{"formula": "Pd₄ZrHf₂Sb₄", "sg": "#121", "case": "hole transport", "xc": "r2SCAN with spin–orbit coupling", "remark": "The undoped crystal's own electrons and holes change the coefficient by 10 μV/K or more up to 10¹⁹ per cm³ at 900 K, and the second set's often at heavier doping and lower temperature too. Those values hang on the gap, and on giving electrons and holes the same relaxation time. HSE06 gives these bands a gap of 0.93 eV", "Seebeck coefficient at 600 K (doping 1e+18 per cm³) [μV/K]": 685, "Seebeck coefficient at 600 K (doping 1e+19 per cm³) [μV/K]": 494, "Seebeck coefficient at 600 K (doping 1e+20 per cm³) [μV/K]": 299, "Seebeck coefficient at 600 K (doping 1e+21 per cm³) [μV/K]": 120}
{"formula": "hexagonal diiron phosphide", "case": "(112̄1) surface", "xc": "r2SCAN meta-GGA", "surface energy [J/m2]": 1.41}
{"formula": "millerite (nickel sulphide)", "xc": "revPBE+D3", "remark": "D3 may have made this false", "net magnetic moment [μB/atom]": 0.00}
{"formula": "In₃Pt₃Sr", "sg": "#176", "xc": "r2SCAN meta-GGA", "unscreened plasma energy of free electrons [eV]": 3.16, "least unscreened plasma energy over polarisations [eV]": 2.08, "lowest plasmon [eV]": 10.79, "plasmonic quality −ε1/ε2 at 633 nm": 0.45, "sunlight absorbed by an opaque piece [%]": 39, "daylight through a 10 nm film [%]": 32}
{"formula": "amorphous Hf72Si28 oxide", "xc": "r2SCAN with HSE06's shift", "remark": "a learned potential made the glass", "calculated Tauc gap [eV]": 5.710, "refractive index at 633 nm": 1.932}
{"formula": "USi3", "sg": "Pm-3m", "xc": "PBE+D3", "volume [Å³/atom]": 15.7, "measured": "volume 16.44 Å³/atom (diffraction)"}
{"formula": "GaLa₃N", "sg": "#221", "xc": "r2SCAN+rVV10", "shear modulus [GPa]": 45.7, "Young's modulus [GPa]": 113, "Poisson ratio": 0.24, "density [g/cm³]": 6.45, "hydrostatic bulk modulus [GPa]": 72.3, "universal anisotropy index": 0.15}
{"formula": "Li₄Na₂CsB₇O₁₄", "sg": "#2", "xc": "r2SCAN meta-GGA", "elastic constant (C45) [GPa]": -2.9, "elastic constant (C46) [GPa]": -1.8, "elastic constant (C56) [GPa]": 0.2}
{"formula": "tungsten bronze sodium barium niobate", "sg": "#100", "xc": "HSE06 hybrid DFT", "volume [Å³/atom]": 13.6}
{"formula": "Ga₃Co₂Mn", "sg": "#123", "xc": "GGA-PBEsol", "volume [Å³/atom]": 11.9}
{"formula": "LaSc2N3", "sg": "P21/m", "xc": "r2SCAN meta-GGA", "volume [Å³/atom]": 15.1}
{"formula": "K₄GeO₄ (potassium orthogermanate)", "sg": "#2", "xc": "r2SCAN meta-GGA", "elastic constant (C44) [GPa]": 18.8, "elastic constant (C55) [GPa]": 18.2, "elastic constant (C66) [GPa]": 15.9, "elastic constant (C14) [GPa]": -4.1, "elastic constant (C15) [GPa]": 10.3, "elastic constant (C16) [GPa]": -5.7}
{"formula": "Sr2As", "sg": "I4/mmm", "xc": "r2SCAN+rVV10", "vibrational free energy (50 K) [meV/atom]": 18, "vibrational free energy (100 K) [meV/atom]": 10, "vibrational free energy (200 K) [meV/atom]": -19, "vibrational free energy (298 K) [meV/atom]": -60, "vibrational free energy (600 K) [meV/atom]": -230, "vibrational free energy (1000 K) [meV/atom]": -517}
{"formula": "YSc3O6", "sg": "Ia-3", "case": "holes", "xc": "HSE06 with spin–orbit coupling", "Seebeck coefficient at 300 K (doping 1e+18 per cm³) [μV/K]": 730, "Seebeck coefficient at 300 K (doping 1e+19 per cm³) [μV/K]": 531, "Seebeck coefficient at 300 K (doping 1e+20 per cm³) [μV/K]": 332, "Seebeck coefficient at 300 K (doping 1e+21 per cm³) [μV/K]": 137}
{"formula": "La8CuSi2", "sg": "C2/m", "xc": "r2SCAN meta-GGA", "formation energy [eV/atom]": -0.32}
{"formula": "BiAuSrBa", "sg": "#216", "xc": "PET-MAD-S 1.6 (machine-learned potential)", "bulk modulus [GPa]": 32}